Within r2SCAN+rVV10, Nb3Te4S2 (C2/m) is found to have an energy of formation of -0.8 eV/atom.
RbCu2H3Se2O10 (No. 12) was studied in r²SCAN, where its energy above hull equals 0.0 meV/atom, its cohesive energy equals 3.70 eV/atom and its density equals 4.12 g/cm³.
Within r²SCAN, ScNiZn5 (P4/mmm) is found to have an interband ε2 (0.5 eV) of 58, an interband ε2 (0.75 eV) of 55, an interband ε2 (1 eV) of 43, an interband ε2 (1.25 eV) of 29, an interband ε2 (1.5 eV) of 19 and an interband ε2 (2 eV) of 16.
Within r²SCAN, Ag5Zn8 (I-43m) is found to have a volume of 15 Å³/atom. As measured, it has a volume of 15.62 Å³/atom (diffraction).
P63/mcm Hf5Al3N (10-10) on Fm-3m K2Te (110) was studied in r2SCAN+rVV10, where its shortest distance across equals 2.88 Å and its interface dipole equals 2.87 eV.
Within r2SCAN + SOC, C6H4BF3N2Se (No. 2) is found to have a valence spin splitting of 0.00 meV, a valence spin splitting coefficient α of 0.00 eV Å, a conduction spin splitting of 0.00 meV and a conduction spin splitting coefficient α of 0.00 eV Å.
HgZnSe2 (No. 115) (ordered Pm structure with 67% unlike-atom pairs) was studied in GGA-PBEsol, where its energy relative to the R3m order equals -14.67 meV/atom.
BaTa4O11 (No. 155) was studied in r²SCAN, where its energy above hull equals 2 meV/atom, its cohesive energy equals 7.27 eV/atom, its density equals 8.17 g/cm³ and its formation energy with spin-orbit coupling equals -3.193 eV/atom.
Mg3VCoNi (No. 216) was studied in r²SCAN, where its net moment equals 0.0 μB/atom.
Bi3SbS3 (P21/m) (+1% biaxial strain in the (100) plane) was studied in r²SCAN, where its lattice constant a equals 8.794 Å, its lattice constant b equals 4.202 Å, its lattice constant c equals 12.12 Å, its density equals 6.277 g/cm³, its mean distance to the nearest neighbour equals 2.714 Å and its shortest distance from Sb to its first shell of neighbours equals 2.962 Å.
Co5Ni3Ru2 (No. 38) was studied in HSE, where its calculated band gap equals 0.0 eV.
Within r²SCAN, Sc5Sn2Sb (No. 140) is found to have a resistivity times mean free path along worst axis of 36.2 ×10⁻¹⁶ Ω m² and a spin polarisation of current of 11 %.
LaMgGa (No. 189) was studied in r²SCAN, where its elastic constant (C11) equals 90.2 GPa, its elastic constant (C12) equals 27.4 GPa, its elastic constant (C13) equals 36.5 GPa, its elastic constant (C33) equals 96.9 GPa and its elastic constant (C44) equals 51.0 GPa.
Within r2SCAN+rVV10, the (0001) Ba2Th2SbAs3 surface (No. 166) is found to have a surface energy of 1.0 J/m2.
Y2PtSi2 (C2/m) was studied in r²SCAN, where its elastic constant (C11) equals 201 GPa, its elastic constant (C12) equals 81.7 GPa, its elastic constant (C13) equals 62.0 GPa, its elastic constant (C22) equals 203 GPa, its elastic constant (C23) equals 62.1 GPa and its elastic constant (C33) equals 190 GPa.
The (101) surface of MgGa2SnAs4 (I-42m) (ending in As over Ga, As and Mg, from the bulk band edges) was studied in r2SCAN+rVV10, where its surface ionization energy equals 5.4 eV.
AuInSe2 (No. 84) was studied in r2SCAN+rVV10, where its electron density of states mass equals 0.66 m_e, its effective density of conduction states at 300 K equals 1.4e+19 per cm³, its distance to the next conduction band equals 0.29 eV, its hole mass equals 0.87 m_e, its hole density of states mass equals 1.6 m_e and its effective density of valence states at 300 K equals 5.1e+19 per cm³.
HfZrRh2Sb2 (No. 160) (temperature: 300 K) was studied in r²SCAN, where its median free path (heat carriers) equals 51 nm, its median speed (heat carriers) equals 2.5 km/s and its median lifetime (heat carriers) equals 19 ps.
Within r²SCAN, AgZn3 (No. 44) is found to have a resistivity times mean free path along worst axis of 9.91 ×10⁻¹⁶ Ω m².
Within PET-OMat-S+D3(BJ) (machine-learned potential), Ba3Sr5Ti8O24 (No. 123) (ε_biax = +3% in the (110) plane, all other strains zero) is found to have an energy relative to the unstrained cell of 22.33 meV/atom and a mean in-plane stress, positive in tension of 9.064 GPa.
Li3Pd2Ga3 (No. 160) was studied in r²SCAN, where its resistivity times mean free path along worst axis equals 12.6 ×10⁻¹⁶ Ω m².
LaMg14Al (No. 38) was studied in r²SCAN, where its width of hyperbolic range equals 0.00 eV and its mean interband ε2 from 800 to 2500 nm equals 77.
KLiTlBr3 (No. 11) was studied in r2SCAN+rVV10 shifted to the HSE06 gap, where its refractive index at long wavelengths equals 1.79, its electronic permittivity equals 3.20, its refractive index at 589 nm equals 1.84, its birefringence at long wavelengths equals 0.044, its birefringence at 589 nm equals 0.051 and its Abbe number equals 24.
Within r2SCAN with HSE06 band edges, the point defect Li_Mg in magnesia (MgO) (remark: further charges may be stable) is found to have a zero phonon line (electron capture at charge 0) of 5.33 eV, a relaxation energy (electron capture at charge 0) of 1.17 eV, a mean phonon energy (electron capture at charge 0) of 70 meV, a lower bound on the Huang Rhys factor (electron capture at charge 0) of 16.9, a classical barrier to nonradiative capture (electron capture at charge 0) of 3.67 eV and an emission peak if radiative (electron capture at charge 0) of 4.15 eV.
Bi2Ge3Te6 (No. 166) was studied in r2SCAN + SOC (remark: The undoped crystal's own electrons and holes change the coefficient by 10 μV/K or more up to 10¹⁸ per cm³ at 300 K, up to 10²⁰ at 600 K and up to 10²⁰ at 900 K, and the second set's often at heavier doping and lower temperature too. Those values hang on the gap, and on giving electrons and holes the same relaxation time. r2SCAN usually makes a gap too narrow. HSE06 gives these bands a gap of 0.19 eV), where its undoped conductivity over relaxation time (300 K) equals 0.28 ×10¹⁸ per Ω m s, its undoped conductivity over relaxation time (600 K) equals 2.1 ×10¹⁸ per Ω m s and its undoped conductivity over relaxation time (900 K) equals 4.7 ×10¹⁸ per Ω m s.
Within r²SCAN, YRuIn4 (No. 51) is found to have a states at the Fermi level per eV per atom of its element (Y 4d) of 0.37, a states at the Fermi level per eV per atom of its element (Ru 4d) of 0.53, a states at the Fermi level per eV per atom of its element (In 5s) of 0.021 and a states at the Fermi level per eV per atom of its element (In 5p) of 0.20.
Fe9O10 (No. 2) (double counting: fixed, bands: pbesol, kelvin: 600) was studied in PBEsol+DMFT at 600 K with a fixed double counting, where its magnetic ions' share of the states at the poorer edge of the gap by DMFT, taken as 0 if there is no gap or a wide band sets it equals 0.00 %.
Within r2SCAN+rVV10, La6NiSb2 (No. 189) is found to have a shear modulus of 21.2 GPa, a Young's modulus of 55.0 GPa, a Poisson ratio of 0.30, a density of 6.83 g/cm³, a hydrostatic bulk modulus of 45.4 GPa and a universal anisotropy index of 0.22.
lanthanum gadolinium oxide (LaGdO3) (No. 62) was studied in HSE, where its calculated least direct gap equals 6.13 eV.
ZnO (I4/m) was studied in r²SCAN, where its lowest optical phonon at the zone centre (negative if imaginary) equals 71.17 cm⁻¹, its mean electronic relative permittivity equals 3.697 and its long-wavelength refractive index (mean over directions) equals 1.923. Measurements on ZnO (P63mc) find an electronic permittivity of 3.7 (optical frequencies) and a refractive index of 2.02 (average, white pigment).
Y2Zn5Ga3 (No. 115) was studied in r²SCAN, where its bulk modulus equals 86 GPa.
Within r2SCAN+rVV10, Sb2TeS5 (No. 63) (remark: has imaginary modes) is found to have a most imaginary phonon frequency of -203 cm-1, a highest phonon frequency of 375 cm-1 and a highest longitudinal phonon frequency at gamma of 374 cm-1.